{"compound": "GaCuSr2O3S", "space_group": "P4/nmm", "system": "CB electrons", "method": "r²SCAN + spin-orbit coupling", "Seebeck coefficient at 900 K (doping 1e+18 per cm³) [μV/K]": -488, "Seebeck coefficient at 900 K (doping 1e+19 per cm³) [μV/K]": -294, "Seebeck coefficient at 900 K (doping 1e+20 per cm³) [μV/K]": -120}
{"compound": "Nb5Te8", "space_group": "C2/m", "method": "r²SCAN+rVV10", "formation energy [eV per atom]": -0.53}
{"compound": "Sr3P4O13", "space_group": "P-1", "method": "HSE06", "theoretical least direct gap [eV]": 7.26, "theoretical band gap with spin-orbit coupling [eV]": 7.26}
{"compound": "Pd2MgCuO4", "space_group": "F222", "system": "temperature: 300", "method": "Boltzmann equation in PET-OMat, on a structure that the potential relaxed and DFT didn't", "share of the lattice thermal conductivity that is tunnelling between modes at 300 K by the Boltzmann equation in a learned potential [%]": 0.67, "share of the heat-carrying phonons' scattering that is by four-phonon collisions at 300 K by the Boltzmann equation in a learned potential [%]": 12.1, "free path beyond which half of the heat is carried at 300 K by the Boltzmann equation in a learned potential [nm]": 108.2, "lattice thermal conductivity along a at 300 K by the Boltzmann equation in a learned potential [W/(m K)]": 31.34, "lattice thermal conductivity along b at 300 K by the Boltzmann equation in a learned potential [W/(m K)]": 27.80, "lattice thermal conductivity along c at 300 K by the Boltzmann equation in a learned potential [W/(m K)]": 28.98}
{"compound": "paramontroseite VO2", "method": "r2SCAN", "lattice constant a [Å]": 9.286, "lattice constant b [Å]": 2.835, "lattice constant c [Å]": 4.807, "density [g/cm³]": 4.353, "mean distance to the nearest neighbour [Å]": 1.845, "shortest distance from O to its first shell of neighbours [Å]": 1.835, "experiment": "a = 9.446 Å (quoted from Muller and Joubert, on the paper's own axes), density = 4 g/cm³ (paramontroseite, orthorhombic)"}
{"compound": "Mg3WO6", "space_group": "R-3", "system": "holes", "method": "r²SCAN + spin-orbit coupling", "remark": "The holes are so heavy that they may hop rather than move in bands, which the calculation assumes", "highest power factor over relaxation time (300 K) [×10¹⁰ W/(m K² s)]": 13, "highest power factor over relaxation time (600 K) [×10¹⁰ W/(m K² s)]": 16, "highest power factor over relaxation time (900 K) [×10¹⁰ W/(m K² s)]": 17}
{"compound": "NaEuSiO4", "space_group": "Pnma", "system": "151Eu Mössbauer spectrum", "method": "r2SCAN", "isomer shift against EuF3 (Eu) [mm/s]": 1.9}
{"compound": "NaVS2", "space_group": "R3m", "method": "r2SCAN", "mean Bader basin volume (Na) [Å³]": 9.3, "mean Bader basin volume (V) [Å³]": 9.8, "mean Bader basin volume (S) [Å³]": 26.9}
{"compound": "K6O2S", "space_group": "P-31m", "system": "at 1.5 GPa", "method": "LDA", "remark": "without LO-TO splitting", "highest zone-center phonon [cm⁻¹]": 337}
{"compound": "Sr2BiGaSe5", "space_group": "Cmc21", "method": "r²SCAN+rVV10", "mean Bader charge (Sr) [e]": 1.53, "mean Bader charge (Bi) [e]": 1.16, "mean Bader charge (Ga) [e]": 1.02, "mean Bader charge (Se) [e]": -1.05}
{"compound": "HfCu2Se3", "space_group": "C2/m", "system": "copper-site vacancy (V_Cu), Wyckoff position 4i (0.29, 0, 0.56)", "method": "r²SCAN with HSE06 band edges", "transition level above valence band (0/-1) [eV]": 0.04, "transition level below conduction band (0/-1) [eV]": 1.23}
{"compound": "MgMnF4", "space_group": "P21/c", "method": "r²SCAN+U shifted to the HSE06 gap", "refractive index at long wavelengths": 1.44, "electronic permittivity": 2.08, "refractive index at 589 nm": 1.45, "birefringence at long wavelengths": 0.020, "birefringence at 589 nm": 0.021, "Abbe number": 88, "experiment": "MgMnF4 (phase not stated): refractive index = 1.42 (at 589 nm, middle principal value)"}
{"compound": "B-Ta2O5", "space_group": "C2/c", "system": "Pt on Ta's site", "method": "r²SCAN with HSE06 band edges", "zero phonon line (electron capture at charge 0) [eV]": 3.15, "relaxation energy (electron capture at charge 0) [eV]": 0.87, "mean phonon energy (electron capture at charge 0) [meV]": 70, "emission peak if radiative (electron capture at charge 0) [eV]": 2.28}
{"compound": "NbZn3/zinc oxide (0001) interface", "method": "r²SCAN with HSE06 band edges", "remark": "this method failed its lab check", "electron barrier [eV]": -0.08, "hole barrier [eV]": 2.58}
{"compound": "Ni6NbSb", "space_group": "Pmm2", "system": "121Sb Mössbauer effect", "method": "r2SCAN", "isomer shift against InSb (Sb) [mm/s]": 3.98, "quadrupole coupling (Sb) [mm/s]": -0.66, "field gradient Vzz (Sb) [×10²¹ V/m²]": 1.50, "field gradient's asymmetry (Sb)": 0.34}
{"compound": "hafnium digermanide/indium arsenide (001) interface", "method": "r2SCAN", "interface energy [J/m²]": 0.0592}